Simulation summary

Ba2Ca2Bi2O (space group I4/mmm), (100) surface, ending in Ba2Ca2Bi2O over Ba2Ca2Bi2O by r2SCAN+rVV10 => shift of the outer Ba atoms toward the vacuum, relative to the slab midplane -0.02 Å, shift of the outer Bi atoms toward the vacuum, relative to the slab midplane -0.04 Å, shift of the outer O atoms toward the vacuum, relative to the slab midplane -0.23 Å
hexagonal Ti₂Mn₃Al (space group No. 194) by r²SCAN => ρ 5.44 g/cc, E_coh per atom 3.98 eV/atom, electronic DOS g(EF) 0.78 per eV per atom
triclinic C₄H₁₄Br₄N₂Pb(001) (space group No. 2), top layer 2 Br, then 2 Pb, 2 Br, 2 H, 2 H and N, from the bulk band edges by r2SCAN+rVV10 => surface IP 6.18 eV
YFeAsO6 (space group P42/mmc) by r2SCAN+U+rVV10 => volume per atom 11.6 Å³/atom
silicon-III, ε_[111] = -1.2%, uniaxial by GFN1-xTB (tight binding) => volume per atom 20.1 Å³/atom [experiment: unstrained Si (Ia-3): volume = 18.26 Å³/atom (diffraction)]
bcc Mo(110)/orthorhombic AlTaO₄(010) interface by r2SCAN+rVV10 => shortest distance across the interface 2.34 Å, interface dipole potential step ΔV 1.47 eV
rhombohedral SrLa₃Mn₃CrO₁₂ (space group No. 146) by r2SCAN+U => energy above the convex hull 9 meV per atom, ρ 6.46 g/cc
orthorhombic BaNiO₂ (space group No. 63) by r2SCAN+U => volume per atom 15.7 Å³/atom [experiment: volume = 15.66 Å³/atom (diffraction)]
BaIrAl6 (space group P4/mmm), 193Ir Mössbauer spectrum by r²SCAN => δIS (Ir, rel. to Ir metal) 0.88 mm/s
hexagonal Al₂(SeO₃)₃ (aluminum selenite) (space group No. 176), (112̄2)-oriented surface, top layer O (out of SeO), then 2 O (out of 3 O), SeO, 2 Al (out of Al₂SeO), SeO (out of Al₂SeO), O (out of 3 O), Se (out of SeO) and 3 O by r²SCAN => surface energy per unit area 0.38 J/m²
monoclinic Tl₂HfTe₃ (space group No. 11), temperature: 600, bands: hse06, carriers: holes, doping: 19 by strained cells' levels (r2SCAN, without spin-orbit coupling) => hole deformation potential Ξh 2.3 eV
AgAlGeS4 (space group I-4), -2% uniaxial strain along [001] by HSE06 => absorption edge at α = 10 μm⁻¹ 3.609 eV, R at 589 nm 18.89 %, n(589 nm) 2.538, extinction coefficient κ (λ = 589 nm) 0.000, n(193 nm) 2.848, extinction coefficient κ (λ = 193 nm) 1.847
monoclinic CaNi₃Sb₂(100) (space group No. 12) by PET-MAD, on structures that it relaxed and DFT didn't (remark: on the second side of (100), with the saddle 0.29 eV below the gas) => activation energy for dissociative chemisorption of H₂(g) (ML potential energies and geometries) 0.00 eV
Au3Ag6In2 (space group C2/m) by HSE06 => volume per atom 18.3 Å³/atom
Cs2KSb2 (space group C2/c) by r2SCAN+rVV10 => calculated electronic band gap Eg with SOC included 0.00 eV
hexagonal CaCu₂Si (space group No. 194) by r²SCAN => net spin moment 0.00 Bohr magnetons per atom